Y₃Mg₃RuCl (space group P4/nmm, no. 129)
functional: r2SCAN+rVV10
formation energy from the elements: -0.57 eV per atom

CoMnFeO4 (space group Imma)
functional: r2SCAN+U
formation energy from the elements: -1.69 eV per atom

Tl₄AuI₃ (space group Im-3m, no. 229)
functional: r2SCAN+rVV10
formation energy from the elements: -0.41 eV per atom

LuPtSn (space group F-43m, no. 216)
functional: r²SCAN
formation energy from the elements: -1.12 eV per atom

TiCoGa5 (space group Cmmm)
functional: r²SCAN
formation energy from the elements: -0.20 eV per atom

Pt₂CuAl (space group P4/mmm, no. 123)
functional: GGA-PBEsol
formation energy from the elements: -0.71 eV per atom

UTc3C (space group Pm-3m)
functional: r²SCAN
formation energy from the elements: -0.22 eV per atom

Mn₂C (space group P-31m, no. 162)
functional: r²SCAN
formation energy from the elements: -0.04 eV per atom

gamma-lithium aluminate
functional: HSE
formation energy from the elements: -2.84 eV per atom
experimental value: formation enthalpy -1188.7 kJ/mol (γ, 298.15 K, solution calorimetry)

Rh₃InSnSb (space group P-6m2, no. 187)
functional: r²SCAN
formation energy from the elements: -0.49 eV per atom

RaPb₃ (space group P6₃/mmc, no. 194)
functional: GGA-PBEsol
formation energy from the elements: -0.33 eV per atom

YbCo₂Si₂ (space group I4/mmm, no. 139)
functional: r²SCAN
formation energy from the elements: -0.68 eV per atom

B3 beryllium telluride
functional: HSE
formation energy from the elements: -0.50 eV per atom

wolframite-type scandium tantalate (space group P2/c, no. 13)
functional: r²SCAN
formation energy from the elements: -3.48 eV per atom

ZrAsSe (space group P4/nmm, no. 129)
functional: r²SCAN
formation energy from the elements: -1.19 eV per atom

Pb(HCO₂)₂ (lead formate) (space group P2₁/c, no. 14)
functional: r²SCAN
formation energy from the elements: -1.03 eV per atom

Mg₃PbSe₄ (space group P-43m, no. 215)
functional: DFT-LDA
formation energy from the elements: -0.94 eV per atom

GeBi₂Te₄ (space group R-3m, no. 166)
functional: r²SCAN
remark: doubtful: it includes the strain energy of another functional's geometry
formation energy from the elements: -0.18 eV per atom
experimental value: formation enthalpy -114 kJ/mol

UTeO₆ (space group R-3, no. 148)
functional: r²SCAN
formation energy from the elements: -2.10 eV per atom

Ba₃ScPo₂Se₃ (space group P6₃/mcm, no. 193)
functional: r2SCAN+rVV10
formation energy from the elements: -1.98 eV per atom

struvite-(K) (KMgPO₄·6H₂O)
functional: r²SCAN
formation energy from the elements: -1.53 eV per atom
experimental value: formation enthalpy -3724.3 kJ/mol for KMgPO4(H2O)6 (298 K)

vacancy-ordered double perovskite cesium tellurium bromide (space group Fm-3m, no. 225)
functional: r2SCAN+rVV10
formation energy from the elements: -1.25 eV per atom

InGa₂Se₂S (space group P1, no. 1)
functional: r2SCAN+rVV10
formation energy from the elements: -0.68 eV per atom

TiSe (titanium monoselenide) (space group P6₃/mmc, no. 194)
functional: SevenNet-l3i5 (machine-learned potential)
formation energy from the elements: -1.11 eV per atom
experimental value: TiSe (phase not stated): formation enthalpy -222 kJ/mol, or -1.15 eV/atom (298.15 K, provisional value, uncertainty 42 kJ/mol, phase homogeneity range uncertain, calorimetry)

Co3Pt2O6(OH)4 (space group P-1)
functional: r²SCAN
formation energy from the elements: -0.99 eV per atom

Ti₂MoSbTe₆ (space group P-3m1, no. 164)
functional: r2SCAN+D4
formation energy from the elements: -0.55 eV per atom

EuI₂ (europium(II) iodide) (space group Pnma, no. 62)
functional: r²SCAN
formation energy from the elements: -1.87 eV per atom
experimental value: EuI2 (P21/c): formation enthalpy -574.6 kJ/mol, or -1.985 eV/atom (298 K, Knudsen effusion)

SrMgGe (space group P-6m2)
functional: GGA-PBE
formation energy from the elements: -0.40 eV per atom

TiIrSn (space group F-43m, no. 216)
functional: GGA-PBE
formation energy from the elements: -0.56 eV per atom

Ta₃WC₂ (space group P3m1, no. 156)
functional: r²SCAN
formation energy from the elements: -0.56 eV per atom

CsAcSnO4 (space group I4mm)
functional: r2SCANh
formation energy from the elements: -2.36 eV per atom

CaAlSiH (space group P3m1)
functional: r2SCAN+rVV10
formation energy from the elements: -0.48 eV per atom